Computed values

r2SCAN+U run on CrVMoO6 (P42nm) finished: m_e* in the ab plane = 1.2 m₀, electron effective mass along the c axis = 0.87 m₀
r2SCAN+rVV10 run on rhombohedral RbNa3Be4Cl12 (R32, No. 155) finished: m_e* in the ab plane = 0.48 m₀, electron effective mass along the c axis = 0.44 m₀
r2SCAN+U run on cubic SrW4O12 (Im-3m, No. 229) (remark: One compound that might be among its lowest competing phases, W8O21 (from the Materials Project, space group Pbam, with 116 atoms in its primitive cell), went uncalculated, so the energy above the hull may be too low) finished: distance to the convex hull = 32 meV atom⁻¹
PBEsol run on tetragonal Al2B3N5 (I-4m2, No. 119), (100)-plane biaxial strain: -1% finished: lowest ω_opt(Γ) (< 0 if imaginary) = 204.2 cm^-1
r²SCAN run on Hf2NbC3 (P-3m1) finished: Hf root mean square displacement (1D RMSD) at 0 K = 0.026 Å, Nb root mean square displacement (1D RMSD) at 0 K = 0.032 Å, C root mean square displacement (1D RMSD) at 0 K = 0.051 Å
r2SCAN+rVV10 run on monoclinic Ba2MgAl2As4 (C2/m, No. 12) finished: distance to the convex hull = 47 meV atom⁻¹, cohesive energy (E_coh) = 3.90 eV atom⁻¹, density ρ = 4.74 g/cm3
r²SCAN run on orthorhombic Mg3Zn4Ga4 (Immm, No. 71) finished: Zn 3d PDOS per atom integrated over occupied states = 10, centre of gravity of the occupied Zn 3d states with respect to the Fermi energy = -7.97 eV, Ga 4s PDOS per atom integrated over occupied states = 1.5, centre of gravity of the occupied Ga 4s states with respect to the Fermi energy = -6.84 eV, Ga 4p PDOS per atom integrated over occupied states = 3.3, centre of gravity of the occupied Ga 4p states with respect to the Fermi energy = -3.38 eV
HSE06+SOC run on monoclinic osmium disilicide (C2/m, No. 12), conduction electrons finished: thermoelectric power at 300 K and a carrier density of 1e+18 cm⁻³ = -304 uV/K, thermoelectric power at 300 K and a carrier density of 1e+19 cm⁻³ = -308 uV/K, thermoelectric power at 300 K and a carrier density of 1e+20 cm⁻³ = -131 uV/K, thermoelectric power at 300 K and a carrier density of 1e+21 cm⁻³ = -32 uV/K
r²SCAN run on orthorhombic SrRhPtAl5 (Imm2, No. 44) finished: average volume per atom = 18.9 Å³ per atom
r²SCAN run on PaZrCo2 (Amm2) finished: ΔH_f = -0.26 eV atom⁻¹
r²SCAN run on monoclinic IrO2F (Cc, No. 9) finished: absorptive part of the interband relative permittivity at 3 eV = 5.3, absorptive part of the interband relative permittivity at 5 eV = 4.1
r2SCAN+rVV10 with HSE06 band edges run on LaCu2(10-10) (P6/mmm)/AlInAs2(100) (P-4m2) [zincblende (110)] interface (remark: this method failed a lab check: a barrier's change between two metals on one substrate) finished: electron barrier height = 0.71 eV, hole barrier height = 0.69 eV
HSE06 run on rhombohedral ordered CdSe0.25S0.75 (R3m, No. 160), Li(Cd), Wyckoff site 3a, x = 0, y = 0, z = 0.75 (remark: further charges may be stable) finished: ε(+/-) − E_v = 0.14 eV, E_c − ε(+/-) = 1.58 eV
r2SCAN+rVV10 shifted to the HSE06 gap run on trigonal Na2Zr(OH)6 (P-3, No. 147) finished: refractive index n (λ → ∞) = 1.62, ε_∞ = 2.62, refractive index at 589 nm = 1.64, zero-frequency electronic birefringence Δn(0) = 0.027, optical birefringence at 589 nm = 0.027, constringence = 51
r²SCAN run on tetragonal CaCoRhGe2 (I-4m2, No. 119) (remark: metallic, and in good metals electrons carry most of the heat) finished: B/G ratio = 1.57, compressional wave velocity = 5.22 km/s, transverse sound velocity = 3.07 km/s, mean sound velocity v_m = 3.40 km/s, θ_Debye = 393 K, minimum lattice contribution to the thermal conductivity = 0.96 W m-1 K-1
r²SCAN run on orthorhombic Sc2GaP (Cmcm, No. 63) finished: D(E_F) = 0.47 per eV per atom